DFT (r2SCAN) predicts that PSr4Ta (space group #129) has a cell volume per atom of 41.0 Å³ per atom.
HSE06+BSE gives Al2O6W (space group #162) (at 7.5 GPa) an electron–hole binding energy of the lowest direct excitonic state of 0.997 eV, an optical gap (lowest bright exciton) of 3.565 eV and a n_BSE(589 nm) of 2.313.
DFT (r2SCAN) gives Hf5In2Rh8Ti (space group #10) a length of lattice vector a of 7.950 Å, a unit cell dimension b of 4.509 Å, a length of lattice vector c of 8.053 Å, a theoretical density of 12.29 g cm⁻³, a mean distance to the closest neighbouring atom of 2.678 Å and a conventional-cell β of 111.1 °.
r²SCAN+rVV10 gives a film of Ti8C5(01-12) on TbMg(100) a shortest nearest-neighbor distance across the interface of 2.43 Å.
TASK predicts that PbO (space group Pmn21) has a calculated energy band gap of 2.92 eV. Experimentally, PbO (phase not stated) has a band gap of 2.76 eV.
r²SCAN+rVV10 gives BaK2Se4U (space group #10) an average Bader charge of K of 0.81 e, an average Bader charge of Ba of 1.41 e, an average Bader charge of U of 2.01 e and an average Bader charge of Se of -1.26 e.
an estimate of Ce³⁺'s light (r²SCAN+U ΔSCF and a learned potential's force constants) gives IO4PSr2 (space group #14) an estimated Ce³⁺ Stokes shift of 0.15 eV and a predicted full width at half maximum of each of the two Ce³⁺ emission sub-bands at room temperature of 155 meV.
DFT (r2SCAN) gives GeRhSc2 (space group #11) a real part of the relative permittivity at 633 nm of 1.4 and an imaginary part of the relative permittivity at 633 nm of 18.
DFT (r2SCAN) gives Hf on Ge's site next to Hf on Ge's site in alpha-quartz GeO2 (space group P3121) a charge-state transition level (+/0) referenced to the VBM of 0.09 eV.
r²SCAN+rVV10 predicts that C16H15NOS (space group #9) has a VB1–VB2 splitting of 0.00 eV.
DFT (r2SCAN) predicts that CuGe4Ir3La2 (space group #115) has a volume-normalized absorption cross section of a small nanosphere in water (400–700 nm) of 21 μm²/μm³ and a volume-normalized absorption cross section of a small nanosphere in water (700–1350 nm) of 5.7 μm²/μm³.
DFT (r2SCAN) gives AlF6Rh (space group #148) (temperature: 600 K) a 50% thermal conductivity accumulation frequency of 84 1/cm and a 90% thermal conductivity accumulation frequency of 254 1/cm.
G0W0@r²SCAN gives zincblende InSb (space group #216) (geometry optimized at the r²SCAN+rVV10 level) a calculated Eg (direct) of 0.25 eV. In the lab, it shows a band gap of 0.17 eV (ZnS type, 298 K).
DFT (r2SCAN) predicts that Sc2NiZnC (space group P4/mmm) has an average interband ε₂ between 800 and 2500 nm of 20.
DFT (r2SCAN) gives SScSeTe2Y (space group #1) (temperature: 300) a maximum directional lattice thermal conductivity at room temperature from the Boltzmann transport equation with r2SCAN of 1.67 W/m·K, a mean κ_lat at room temperature with no phonon–isotope scattering (r2SCAN phonon BTE) of 1.36 W/m·K, a r2SCAN BTE 4ph share of heat-carrying phonon scattering at room temperature of 6.4 %, a phonon MFP at 50% of cumulative κL at room temperature from the Boltzmann transport equation with r2SCAN of 12.1 nm, a κph,a (300 K, r2SCAN BTE) of 1.53 W/m·K and a lattice contribution to the thermal conductivity along b at room temperature (Boltzmann transport, r2SCAN meta-GGA) of 1.54 W/m·K.
r²SCAN+U predicts that Co2O4Pa (space group #74) has a formation energy relative to the convex hull of 131 meV atom⁻¹, a theoretical density of 8.63 g cm⁻³ and a formation enthalpy with spin-orbit coupling of -2.385 eV/atom.
DD-PBE0 predicts that orthorhombic GaLaO3 (space group #62) (sheared by +1.2% between the [100] and [010] axes) has a calculated energy band gap of 5.89 eV. Experiment gives unstrained GaLaO3 (orthorhombic perovskite, Pnma) a band gap of 4.4 eV.
HSE06 with spin-orbit coupling predicts that MgCdTe2 (space group P-4m2) has a calculated energy band gap of 2.08 eV.
DFT (r2SCAN) gives sinhalite (AlBMgO4) a VB1–VB2 splitting of 0.00 eV.
r²SCAN+U predicts that NiO2Pt (space group #166) has a formation energy per atom of -0.91 eV/atom.
DFT (r2SCAN) gives Sr3Al2O6 (space group I4/mmm) (at 300 K) a 50% quantile of the κL-weighted phonon frequency distribution for a 100 nm grain size of 122 1/cm and a 90% quantile of the κL-weighted phonon frequency distribution for a 100 nm grain size of 438 1/cm.
r²SCAN+rVV10 predicts that a film of Au(111) on KAgO(101) has a shortest nearest-neighbor distance across the interface of 2.32 Å and an interfacial dipole shift of 3.04 eV.
DFT (PBEsol) predicts that Ni4UZn (space group #216) (+1.6% (001) biaxial strain) has a 589 nm reflectivity of 60.74 %, an optical constant n at 589 nm of 3.703, an Im(ñ) at 589 nm of 3.951, an optical constant n at 193 nm of 1.319 and an Im(ñ) at 193 nm of 2.488.
r²SCAN+SOC gives the (001) facet of Au2Ta3 (space group #139) (22.8 Å slab) a DOS near EF (about ±0.2 eV) of 0.686 states/eV per atom.
r²SCAN+rVV10 gives wurtzite GaSb (temperature: 300 K) a cubic force at classical thermal amplitudes (% of harmonic) of 17, a four-phonon scattering as a percentage of all scattering of heat-carrying phonons of 20 and a percentage contribution of tunneling to thermal conductivity of 0.00.
DFT (r2SCAN) predicts that BOs5Re4 (space group #187) has a mean linear thermal expansion coefficient at room temperature within the full quasi-harmonic approximation (r2SCAN) of 4.8 10⁻⁶/K and a fraction of the positive contribution to thermal expansion canceled by modes with negative Grüneisen parameters at room temperature (r2SCAN) of 0.00 %.
r²SCAN with HSE06 band edges predicts that a N_O center in La2MgNiO6 (space group #148) has a charge-state transition level (2+/+) referenced to the VBM of 1.28 eV, a charge-state transition level (2+/+) under the CBM of 1.40 eV, a charge-state transition level (+/0) referenced to the VBM of 1.28 eV and a charge-state transition level (+/0) under the CBM of 1.39 eV.
DFT (r2SCAN) predicts that BaFeLa2 (space group #160) has a DOS near EF (about ±0.2 eV) of 0.983 states/eV per atom and an average band velocity magnitude at EF of 2.540 10⁵ m/s.
PET-OMat-S (machine-learned potential) predicts that Ga2S2Se (space group #9) (-3% (001) biaxial strain) has a lowest optical phonon frequency at Γ (imaginary shown as negative) of 60.79 1/cm.
DFT (r2SCAN) predicts that HfO6PdSr2 (space group #225) has a density-of-states mass of conduction electrons of 4.3 mₑ, an effective density of states in the conduction band at room temperature of 2.3e+20 cm^-3, a CB1–CB2 separation of 0.00 eV, a mh* of 2.6 mₑ, a hole DOS mass mdh of 12 mₑ and a Nv at room temperature of 1e+21 cm^-3.
r²SCAN+SOC gives AgInTe2 (space group #160) a formation energy per atom of -0.31 eV/atom. Experimentally, AgInTe2 (I-42d) has a formation enthalpy of -115.1 kJ/mol (powder, 298 K, solid-state EMF at 420-489 K).
DFT (PBEsol) predicts that CrHf2Mn3 (space group #166) (-1.5% strain applied along the [1-100] axis) has a cell volume per atom of 13.7 Å³ per atom.